cubic Y3MgO (yttrium magnesium oxide) in Pm-3m; r²SCAN; single-axis rms displacement u_rms (Y, 298 K): 0.085 Å; single-axis rms displacement u_rms (Mg, 298 K): 0.092 Å; single-axis rms displacement u_rms (O, 298 K): 0.084 Å
MnAu5Al2 in Pbam; r²SCAN; average Mn Bader charge: 1.02 e; average Au Bader charge: -0.92 e; average Al Bader charge: 1.80 e
RaO2 in I4/mmm; HSE06; computed band-gap energy: 4.07 eV
Sr2Co(BO3)2 in C2/m; r2SCAN+U; avg. Bader vol. (Sr): 15.7 Å^3; avg. Bader vol. (Co): 9.2 Å^3; avg. Bader vol. (B): 1.6 Å^3; avg. Bader vol. (O): 13.7 Å^3
monoclinic AgCdGaTe3 (silver cadmium gallium telluride) in Cm, mobile electrons; HSE06 + spin-orbit coupling; (PF/τ)_max (300 K): 5.8 ×10¹⁰ W/(m K² s); (PF/τ)_max (600 K): 19 ×10¹⁰ W/(m K² s); (PF/τ)_max (900 K): 32 ×10¹⁰ W/(m K² s)
monoclinic ordered Zr0.5Ti0.5S2 in P2/m; SCAN+rVV10; computed band-gap energy: 0.56 eV
tetragonal La2Ir4InGe3 (lanthanum iridium indium germanide) in P-4m2; r²SCAN; shear modulus G: 45.7 GPa; Young's modulus: 125 GPa; Poisson's ratio σ: 0.36; crystal density: 11.8 g/cm^3; inverse volume compressibility: 153 GPa; AU: 0.31
orthorhombic MgSnZn2O4 (magnesium tin zinc oxide) in Pmm2; r2SCAN-L; effective mass of electrons: 0.59 m_0
Ir2Si on Si(110), with segregated B; r2SCAN with HSE06 band edges (remark: this method failed its lab check); barrier height ΦBn: 0.83 eV; barrier height ΦBp: 0.29 eV
Ni2Pt in I41/amd; r²SCAN; atomic volume: 12.3 Å³/atom
orthorhombic intermetallic LaFe2Al10 in Cmcm; r²SCAN; inverse volume compressibility: 84.6 GPa
tetragonal SiC in P4_122; LDA; computed band-gap energy: 0.00 eV [experimental value: SiC (4H polytype, P63mc): band gap 3.26 eV]
monoclinic RbSb2 (rubidium antimonide) in C2/m, (100) surface plane, top layer Rb, then Sb; r2SCAN+rVV10; γ_surf: 0.26 J/m^2
MgSnSb2 in I-42d; r2SCAN+rVV10; atomic volume: 34.3 Å³/atom
YSbSe in P4/nmm; r²SCAN; crystal density: 6.31 g/cm^3; ΔE vs. competing phases: 5 meV atom⁻¹; atomization energy per atom: 4.59 eV per atom; D(EF): 0.07 per eV per atom
monoclinic K2LaBiTe4 (potassium lanthanum bismuth telluride) in P2/m; r2SCAN+rVV10; VB1–VB2 splitting: 0.01 eV
LaYO3 in P21/m, electrons; r2SCAN + spin-orbit coupling; thermopower S with 1e+18 carriers/cm³ at 600 K: -530 μV K⁻¹; thermopower S with 1e+19 carriers/cm³ at 600 K: -334 μV K⁻¹; thermopower S with 1e+20 carriers/cm³ at 600 K: -152 μV K⁻¹; thermopower S with 1e+21 carriers/cm³ at 600 K: -40 μV K⁻¹
Cmc21 K2Se3(010) on P4/nmm SnO(001); r2SCAN+rVV10 with HSE06 band edges; valence band offset Ev(K2Se3) − Ev(SnO): -0.26 eV; conduction band offset Ec(K2Se3) − Ec(SnO): 0.98 eV
tetragonal RbMnBr2F in P4/mmm; r2SCAN+U+rVV10; rubidium electric field gradient (Vzz): 1.52 ×10²¹ V/m²; quadrupole asymmetry parameter for rubidium: 0.00; magnitude of the Rb quadrupole coupling constant: 4.90 MHz; highest pure quadrupole resonance frequency of rubidium: 2.45 MHz; manganese electric field gradient (Vzz): -7.02 ×10²¹ V/m²; quadrupole asymmetry parameter for manganese: 0.00
tetragonal YSbTe4 in P4mm; r²SCAN; current spin polarisation (positive for majority spin): 0.00 %; ħω_p (minimum over directions): 0.14 eV; plasma frequency maximized over polarization directions: 6.22 eV; resistivity scaling figure of merit ρ0 × λ: 26.1 10⁻¹⁶ Ω m²; (ρλ)_min (best transport axis): 17.4 10⁻¹⁶ Ω m²; square root of the Fermi-surface average of v_F²: 12.71 10⁵ m/s
AgBiOTe in P4/nmm; r²SCAN; net spin moment: 0.00 μB per atom
orthorhombic NO3Br in P2_12_12_1; r2SCAN and r2SCAN+rVV10 (remark: signs depend on the cell's orientation); ionic contribution to the electro-optic coefficient r41: 0.00 pm/V; ionic contribution to the electro-optic coefficient r52: 0.04 pm/V; ionic contribution to the electro-optic coefficient r63: 0.89 pm/V
CsNaNpBr6 in P-31c; r2SCAN+rVV10; ab-plane effective electron mass: 42 m_0; electron effective mass along the c axis: 42 m_0
orthorhombic intermetallic Li3GaBi2 in Ibam; r2SCAN+rVV10; atomic volume: 24.2 Å³/atom